Within DD-r2SCANH with spin-orbit coupling, tetragonal ordered MgSn0.5Si0.5N2 [I-42m] is found to have a calculated band gap of 3.31 eV.
orthorhombic Ag3PS4 (silver tetrathiophosphate) [Pmn2_1] was studied in GW (G0W0@r2SCAN), where its calculated band gap equals 2.33 eV. When it is measured, the band gap is 2.43 eV (powder, diffuse reflectance).
Within vdW-DF3-opt1, Cs3NaMoWO8 [P3m1] is found to have a calculated band gap of 4.57 eV.
Within HSEsol+SOC, cubic TiNbVW [F-43m] is found to have a calculated band gap of 0.00 eV.
monoclinic La3Au8Ga3 [C2/m] was studied in r2SCAN meta-GGA, where its calculated band gap equals 0.00 eV.
Within SCAN+rVV10, tetragonal Tl4Cu3AgS4 [I-42m] is found to have a calculated band gap of 0.40 eV.
Within HSE06 hybrid DFT, rhombohedral Ba4MgRe2O12 [R3m] is found to have a calculated band gap of 3.42 eV.
Within r2SCAN+D3(BJ), Al2B [P-3m1] (on the lattice of Al2C) is found to have a calculated band gap of 0.00 eV.
A random solid solution of Zn0.9Cd0.1Te [P6_3mc] was studied in HSE06 hybrid DFT, where its calculated band gap equals 2.24 eV.
A (1 1 0) slab of tetragonal Ta3In [P4/mmm] (7.2 Å film) was studied in HSE06 hybrid DFT, where its calculated band gap equals 0.00 eV.
Within HSE06 hybrid DFT, hexagonal Mn2Ta9S6 [P-62m] is found to have a calculated band gap of 0.00 eV.
Within HSE06 hybrid DFT, tetragonal ordered Mg0.5Zn0.5S [P-4m2] is found to have a calculated band gap of 3.85 eV.
cubic TiPdZnIn [F-43m] was studied in HISS+SOC, where its calculated band gap equals 0.00 eV.
Within DFT (PBEsol), hexagonal HfBeSi [P6_3/mmc] is found to have a calculated band gap of 0.00 eV.
Within GW (G0W0@r2SCAN), orthorhombic CsAgCl2 [Cmcm] is found to have a calculated band gap of 4.59 eV. In the lab, it shows an optical gap of 4.17 eV (powder, UV-vis spectrum).
Within r2SCAN+rVV10, Cd(OH)Cl [P63mc] is found to have a calculated band gap of 3.08 eV.
cubic Pt2Ga2O7 [Fd-3m] was studied in HSE06 hybrid DFT, where its calculated band gap equals 4.38 eV.
Within N12-SX, an isolated sheet of rhombohedral Bi2S2Se [R-3m] (1 layer) is found to have a calculated band gap of 1.84 eV.
monoclinic ordered InSbSe0.5S0.5Te2 [P2/m] (on the lattice of Bi2Sb2SeSTe4) was studied in HSE06+D3(BJ), where its calculated band gap equals 0.00 eV.
triclinic Y16Bi15VO48 [P1] was studied in HSE06 hybrid DFT, where its calculated band gap equals 3.16 eV.
Within r2SCAN meta-GGA, trigonal Ra3Gd2MoO9 [P-3m1] is found to have a calculated band gap of 2.00 eV.
cubic Zr3Al2O [P4_132] was studied in HSE06 hybrid DFT, where its calculated band gap equals 0.00 eV.
orthorhombic TiTaO4 [Cmc2_1] was studied in HSE06 hybrid DFT, where its calculated band gap equals 2.06 eV.
tetragonal LiMg2InTe4 [I-42m] was studied in HSE06 hybrid DFT, where its calculated band gap equals 2.68 eV.